Calculated properties

| compound | space group | theory | result | expt. |
|---|---|---|---|---|
| gadolinium orthoaluminate perovskite | No. 62 | PBE0 | bulk modulus 203 GPa | bulk modulus = 191 GPa (orthorhombic perovskite, single crystal, single-crystal XRD) |
| triclinic C14H20N2NiO8S2 | No. 2 | r²SCAN+rVV10 | energy above hull 162 meV/atom; cohesive energy 4.68 eV/atom; density 1.81 g/cm³ | - |
| monoclinic Ba2CuSi2O7 | - | HSE06 hybrid DFT | electronic permittivity 2.98; refractive index 1.73; birefringence 0.051; reflectance below the gap 0.071; electronic polarisability 17.1 Å³ per formula unit | - |
| Si3P4 | P31c | HSE06 hybrid DFT | theoretical band gap 1.44 eV | - |